{"formula": "Hf2N2Se", "sg": "P63/mmc", "case": "+0.75% biaxial strain in the (0001) plane", "xc": "DFT (PBEsol)", "remark": "without LO-TO splitting", "highest zone-center phonon [cm-1]": 630}
{"formula": "Ge3N4", "sg": "I-43d, cubic", "lab value": "Ge3N4 (Fd-3m): highest zone-centre phonon 854 cm⁻¹ (polycrystal, Raman)", "xc": "DFT (r2SCAN)", "remark": "without LO-TO splitting", "highest zone-center phonon [cm-1]": 857}
{"formula": "CoCu5Al4", "sg": "C2/m", "xc": "EAM (force field)", "remark": "without LO-TO splitting", "highest zone-center phonon [cm-1]": 309}
{"formula": "RbSb(SO4)F2", "sg": "Pna21, orthorhombic", "xc": "DFT (r2SCAN)", "remark": "without LO-TO splitting", "highest zone-center phonon [cm-1]": 1225}
{"formula": "Ba2CrTaSO5", "sg": "I4mm, tetragonal", "xc": "DFT (PBEsol)", "remark": "not the ground state; without LO-TO splitting", "highest zone-center phonon [cm-1]": 702}
{"formula": "L10 VIr", "case": "under biaxial strain of -0.5% in the (100) plane", "xc": "DFT (r2SCAN)", "remark": "without LO-TO splitting", "highest zone-center phonon [cm-1]": 249}
{"formula": "LiCuAl2S4", "sg": "I-4, tetragonal", "xc": "DFT (LDA)", "remark": "without LO-TO splitting", "highest zone-center phonon [cm-1]": 442}
{"formula": "TaB2", "sg": "Pmmn, orthorhombic", "xc": "DFT (PBEsol)", "remark": "without LO-TO splitting", "highest zone-center phonon [cm-1]": 720}